| formula | space group | case | functional | remark | result | experimental value |
|---|---|---|---|---|---|---|
| TlFe2SnO6 | No. 1 | - | r2SCAN+U | - | total spin magnetic moment with spin-orbit coupling 0.99 μB per formula unit | - |
| SrZn | No. 63 | - | r2SCAN meta-GGA | - | modulus of elasticity in shear 9.8 GPa; elastic modulus 26.2 GPa; ν 0.34; ρ 4.06 g/cc; bulk modulus 25.8 GPa; universal anisotropy 1.3 | - |
| kagome iron monostannide (0001) | - | - | r2SCAN meta-GGA | - | meta-GGA (r2SCAN) adsorption energy for *O -0.602 eV | - |
| WNi14Ga | No. 123 | neutral V_Ni center (site 2 of 5), 32-atom host supercell, chemical potentials taken from the elemental phases | DFT (PBEsol) | - | energy of formation 1.41 eV | - |
| YSbS | No. 129 | - | r2SCAN meta-GGA | - | wavelength of the dip in reflectivity 560 nm; dip reflectivity R_dip 37 % | - |
| AcAlN2 | P212121 | - | r2SCAN meta-GGA | - | average volume per atom 15.7 Å³/atom | - |
| HfTi3As2P2 | P3m1 | - | r2SCAN meta-GGA | - | PDOS(EF) of hafnium 5d orbitals per eV per atom of Hf 0.40; PDOS(EF) of titanium 3d orbitals per eV per atom of Ti 0.70; PDOS(EF) of arsenic 4s orbitals per eV per atom of As 0.005; PDOS(EF) of arsenic 4p orbitals per eV per atom of As 0.041; PDOS(EF) of phosphorus 3p orbitals per eV per atom of P 0.028 | - |
| scheelite-type barium molybdate | - | - | QSGW with the vertex | - | Eg (QSGW with vertex corrections) 7.30 eV; minimum vertical gap Eg,dir at the vertex-corrected QSGW level 7.30 eV | optical gap 4.3 eV (scheelite, powder, solid-state synthesis at 900 C, crystallite size 154 nm, UV-Vis absorption), optical gap 4.5 eV (scheelite, powder, ball-milled 5 h at 500 rpm, crystallite size 24 nm, UV-Vis absorption) |
| YIr3B2 | No. 191 | - | r2SCAN meta-GGA | - | λ 0.98; proportion of the total e-ph coupling strength λ carried by the three lowest-lying branches 65 %; Tc 5.9 K; superconducting Tc from anisotropic theory 7.3 K; McMillan superconducting critical temperature 6.5 K; Tc (Allen-Dynes) 6.9 K | - |
| Ba2SH2 | No. 164 | - | RPA@r2SCAN | - | formation energy from the elements -1.35 eV/atom | - |
| Ba2ZnGa4Al3 | No. 115 | - | r2SCAN meta-GGA | - | optical dielectric constant (real part, 633 nm) 3.7; imaginary dielectric function ε2(633 nm) 25 | - |
| ordered Sc0.5Al0.5N | No. 26 | - | r2SCAN meta-GGA | - | mean coefficient of linear thermal expansion at 200 K 2.2 ×10⁻⁶ K⁻¹; mean coefficient of linear thermal expansion at 300 K 3.7 ×10⁻⁶ K⁻¹; mean coefficient of linear thermal expansion at 400 K 4.6 ×10⁻⁶ K⁻¹; mean coefficient of linear thermal expansion at 500 K 5.1 ×10⁻⁶ K⁻¹; mean coefficient of linear thermal expansion at 700 K 5.7 ×10⁻⁶ K⁻¹; mean coefficient of linear thermal expansion at 1000 K 6.0 ×10⁻⁶ K⁻¹ | - |
| Ba2Co(BO3)2 | C2/m | at 300 K | r2SCAN+U | - | heat-carrier mean free path (median) 9.2 nm; v_median of heat-carrying phonons 2.4 km/s; thermal-conductivity-weighted median phonon lifetime 3.6 ps | - |
| a-La0.4O0.6 | - | H_i center, avg. over sites, EF = 0 at the VBM, H2 molecule reference | r2SCAN meta-GGA | the same calculation in HSE06 failed its lab check; a learned potential made the glass | E_form for charge state +1 -2.44 eV; E_form for charge state 0 0.96 eV; E_form for charge state -1 2.48 eV | - |
| Ag3AsSe4 | No. 31 | As_Se center, 2a site (0, 0.81, 0.05), most favorable growth conditions for the defect | r2SCAN+rVV10 with HSE06 band edges | further charges may be stable | energy of defect formation with the Fermi level at the gap centre 1.27 eV | - |
| ordered ZrGa0.75Al0.25 | No. 25 | - | r2SCAN meta-GGA | - | reflectivity at 450 nm 43 %; reflectivity at 550 nm 39 %; reflectivity at 633 nm 44 %; reflectivity at 650 nm 45 % | - |
| ZnTiSb2O6 | No. 6 | - | HSE06 hybrid DFT | - | calculated minimum direct band gap 4.15 eV; calculated energy gap including spin-orbit interaction 3.90 eV; calculated direct band gap with SOC 4.09 eV | - |
| ordered Sr3SbAs0.5P0.5 | No. 14 | 300 K | r2SCAN+rVV10 | - | frequency ω at which the normalized cumulative κL reaches 50% 51 cm^-1; frequency ω at which the normalized cumulative κL reaches 90% 149 cm^-1 | - |
| Ca2Ru2O7 | No. 46 | - | r2SCAN and HSE06 | - | electronic dielectric constant 7.44; ε0 − ε∞ 29.1; optical refractive index 2.73; birefringence magnitude 0.228; R (below Eg) 0.215; αel 21.7 Å³ per formula unit | - |
| manganese telluride | No. 194 | - | DFT (PBEsol) | not the ground state | formation energy from the elements 0.00 eV/atom | formation enthalpy -109 kJ/mol (at 298 K, from electromotive forces at 300–450 K) |
| Ca4Ag3AuAs4 | No. 44 | using the Ca4Ag3AuP4 cell parameters | DFT (PBEsol) | - | minimum optical phonon frequency ω_min at the Γ point (imaginary modes negative) -56.70 cm^-1 | - |
| Sc6N7 | P-3m1 | - | r2SCAN meta-GGA | - | formation energy from the elements -1.85 eV/atom | - |
| La2CrN4 | Pnma | (001) surface, ending in La over 2 N | r2SCAN meta-GGA | - | mean tensile surface stress (τ11 + τ22)/2 0.3 N/m | - |
| CuInHfS4 | Imma | Tb on In's site, in the growth that favours it most | r2SCAN with HSE06 band edges | - | energy of defect formation with the Fermi level at the gap centre 0.07 eV | - |